DFT results

LaY2Sn7 in No. 65
functional: DFT (r2SCAN)
volume per atom: 27 A^3/atom

LiAl3SiB2O10 in No. 7
functional: DFT (r2SCAN)
volume per atom: 8 A^3/atom

C8H9N3O in No. 2
functional: r2SCAN+rVV10
volume per atom: 9 A^3/atom
experimental value: volume 9.58 Å³/atom (200 K, diffraction)

Cu2HgSnSe2Te2 in No. 42
functional: DFT (r2SCAN)
volume per atom: 27 A^3/atom